First-principles data

r²SCAN+U ΔSCF, scaled to measurement gives SrMg$_2$N$_2$ (space group P$\bar{3}$m1) an estimated position of the lowest-energy 4f–5d absorption of trivalent cerium of 1.92 eV. r²SCAN+U ΔSCF, scaled to measurement predicts that LiCaAlN$_2$ (space group P2$_1$/c) has an estimated position of the lowest-energy 4f–5d absorption of trivalent cerium of 1.47 eV. PBEsol ΔSCF, scaled to measurement gives Ba8Sr8Y8Al5Si3O37N3 (space group P1) (site: Y1) an estimated position of the lowest-energy 4f–5d absorption of trivalent cerium of 2.38 eV. PBEsol ΔSCF, scaled to measurement gives NaAcSe$_2$ (space group R$\bar{3}$m) an estimated position of the lowest-energy 4f–5d absorption of trivalent cerium of 3.01 eV.